tetragonal Rh2BeAl (P4/mmm) was studied in the RPA on formation and cohesion (on PBEsol's orbitals), where its ACFDT-RPA formation energy equals -0.89 eV/atom and its atomisation energy per atom within the random phase approximation (RPA) equals 5.20 eV/atom.

tetragonal LaPtAs (I41md) was studied in the RPA on formation and cohesion (on PBEsol's orbitals), where its ACFDT-RPA formation energy equals -1.32 eV/atom.

Within the RPA on formation and cohesion (on PBEsol's orbitals), orthorhombic ScZrSi2 (Amm2) (remark: from hcp Zr) is found to have an ACFDT-RPA formation energy of -0.87 eV/atom.

rhombohedral Li2Mg2In (R3m) was studied in the RPA on formation and cohesion (on r2SCAN's orbitals), where its ACFDT-RPA formation energy equals -0.17 eV/atom and its atomisation energy per atom within the random phase approximation (RPA) equals 1.79 eV/atom.

Within the RPA on formation and cohesion (on PBEsol's orbitals), AlSb (F-43m) is found to have an ACFDT-RPA formation energy of -0.29 eV/atom and an atomisation energy per atom within the random phase approximation (RPA) of 3.24 eV/atom. In experiments on it, the formation enthalpy is -50.4 kJ/mol, or -0.261 eV per atom and the cohesive energy is 3.52 eV per atom.

Zn2Si2BN5 (P21) was studied in the RPA on formation and cohesion (on PBEsol's orbitals), where its ACFDT-RPA formation energy equals -0.82 eV/atom and its atomisation energy per atom within the random phase approximation (RPA) equals 4.87 eV/atom.

Within the RPA on formation and cohesion (on PBEsol's orbitals), cubic FeSi (Pm-3m) is found to have an ACFDT-RPA formation energy of -0.28 eV/atom and an atomisation energy per atom within the random phase approximation (RPA) of 4.49 eV/atom. As measured, FeSi (P213) has a formation enthalpy of -80.33 kJ/mol (298 K).

Within the RPA on formation and cohesion (on PBEsol's orbitals), tetragonal NbRu2Zn (P4/mmm) is found to have an ACFDT-RPA formation energy of -0.29 eV/atom.

rhombohedral ordered Zr0.5Ti0.5N (R-3m) was studied in the RPA on formation and cohesion (on PBE's orbitals), where its ACFDT-RPA formation energy equals -1.75 eV/atom and its atomisation energy per atom within the random phase approximation (RPA) equals 6.73 eV/atom.

hexagonal Ni2Si was studied in the RPA on formation and cohesion (on PBEsol's orbitals), where its ACFDT-RPA formation energy equals -0.41 eV/atom. As measured, Ni2Si (δ, orthorhombic, Pnma) has a formation enthalpy of -33.6 kcal/mol.